monoclinic FeCoPd₄Cu₁₀ in C2/m, lattice fixed to that of FeCoPd₄Ni₁₀ by DFT-PBEsol -> mean density of states in a window of roughly ±0.4 eV centred on E_F 0.653 states/eV per atom, spin polarization near the Fermi level -40.10 %, highest spin moment of any atom 2.633 μ_B
rhombohedral Na₃CePu₃S₈ in R-3m by r2SCAN+rVV10 -> V_zz(Na) -0.069 ×10²¹ V/m², Na-site field-gradient asymmetry parameter 0.10, magnitude of C_Q(Na) 0.173 MHz, highest ν_NQR(Na) 0.087 MHz
orthorhombic RbAgUSe₃ in Cmcm by r2SCAN+rVV10 -> magnetization 0.14 T
cubic LaPt₃ in Pm-3m by DFT-PBEsol -> crystallographic density D_x 16.62 g/cc, mean nearest-neighbour distance 2.946 angstrom, unit-cell edge length a 4.167 angstrom, average distance from the La site to its 12 nearest neighbors 2.946 angstrom [measured: a = 4.074 Å (diffraction)]
orthorhombic rubidium graphite in Fddd, hole carriers by HSE06 with spin–orbit coupling -> Seebeck coefficient α for a doping density of 1e+18/cm³ at 900 K -16 μV K⁻¹, Seebeck coefficient α for a doping density of 1e+19/cm³ at 900 K -16 μV K⁻¹, Seebeck coefficient α for a doping density of 1e+20/cm³ at 900 K -16 μV K⁻¹, Seebeck coefficient α for a doping density of 1e+21/cm³ at 900 K -18 μV K⁻¹
Co₂MnSi(110) (Fm-3m)/PbTi₃O₇(100) (P2₁/m) interface, coincidence cell 2 by r2SCAN+rVV10 (remark: this method failed a lab check: work of separation) -> interfacial work of separation 0.909 J/m2
monoclinic Cs₅Pb₂S₄ in C2/m by r2SCAN+rVV10 -> ⟨q_Bader⟩(Cs) 0.76 e, ⟨q_Bader⟩(Pb) 0.52 e, ⟨q_Bader⟩(S) -1.21 e
cubic Sr₆Al₇O₁₆ in I-43d by DFT-r2SCAN -> Sr 4d partial density of states at the Fermi level per eV per Sr atom 0.099, Al 3p partial density of states at the Fermi level per eV per Al atom 0.027, O 2p partial density of states at the Fermi level per eV per O atom 0.016